Computed values

Within HSE06, Bi2In2Cs2S (I4/mmm) is found to have a calculated band gap of 0.00 eV.
Within r2SCAN, BiInSr2O6 (C2/m) (remark: without LO-TO splitting) is found to have a highest zone-center phonon frequency of 671 cm-1.
Within r²SCAN+rVV10, Sr3P2O8(01-12) [R-3m] on ScNiBi(110) [F-43m] is found to have a work of separation of 0.847 J/m², a shortest distance across of 2.07 Å and an interface dipole of -1.41 eV.
Within r2SCAN, Cu7PSe6 (Pna21) is found to have a hole mass (along b) of 2.1 m_e, a hole mass (along c) of 2.5 m_e and a hole mass (along a) of 2.9 m_e.
Within r²SCAN with spin–orbit coupling, In2La2BaS7 (Pbam) is found to have a undoped Seebeck coefficient (a, 900 K) of -381 μV/K, a undoped Seebeck coefficient (b, 900 K) of -959 μV/K and a undoped Seebeck coefficient (c, 900 K) of -882 μV/K.
Ni4Ti7SiB12 (Pmmm) was studied in a learned potential, on a structure that the potential relaxed and DFT didn't, where its volume by a learned potential, on a structure that it relaxed and DFT didn't equals 9.27 Å³ per atom, its formation energy by a learned potential, on a structure that it relaxed and DFT didn't equals -0.860 eV per atom and its energy above rivals by a learned potential, on a structure that it relaxed and DFT didn't equals 64 meV per atom.
Within r2SCAN, Au3Cu2Pt2 (P-1) is found to have an elastic constant (C44) of 41.5 GPa, an elastic constant (C55) of 37.4 GPa, an elastic constant (C66) of 34.9 GPa, an elastic constant (C14) of 7.8 GPa, an elastic constant (C15) of -16.2 GPa and an elastic constant (C16) of 4.6 GPa.
Within r2SCAN, Zn3MgSc4 (R-3m) is found to have an interband ε2 (3 eV) of 10 and an interband ε2 (5 eV) of 7.6.
MoTeSe (P-3m1) was studied in r²SCAN+rVV10, where its electrons per atom (filled shells, Se 4p) equals 4.2 and its band centre from the valence band top (filled shells, Se 4p) equals -3.59 eV.
Within r2SCAN, Au2PtSr8 (C2/m) is found to have a formation energy of -0.52 eV/atom.
Within r²SCAN+rVV10 shifted to the HSE06 gap, TaAgS3 (P2_1/m) is found to have a calculated onset above band gap of 0.10 eV, an onset of direct absorption at 10 per μm of 1.51 eV, a direct absorption at 589 nm of 24 per μm and an efficiency of an ideal solar cell 0.5 μm thick by direct absorption of 21.7 %.
MgZr5Ni6 (Immm) was studied in r2SCAN, where its mean Bader basin volume (Mg) equals 6.4 Å³, its mean Bader basin volume (Zr) equals 14.4 Å³ and its mean Bader basin volume (Ni) equals 19.3 Å³.
RuTi4Ge (Cmc2_1) was studied in r2SCAN, where its volume equals 16.1 Å³/atom.
Within r2SCAN, AgEuAs (P6_3/mmc) is found to have a net magnetic moment of 2.33 μB/atom. Experimentally, AgEuAs (P63/mmc) has a saturation moment per atom of 2.25 μB (single crystal, in a saturating field, along c, 2 K, dc magnetization at 9 T).
CoF2·2H2O (P-1) was studied in r²SCAN+U+rVV10, where its calculated least direct gap equals 3.98 eV.
Zn5K2As4 (Cmcm) was studied in r2SCAN, where its mean Bader basin volume (K) equals 20.5 Å³, its mean Bader basin volume (Zn) equals 15.4 Å³ and its mean Bader basin volume (As) equals 29.6 Å³.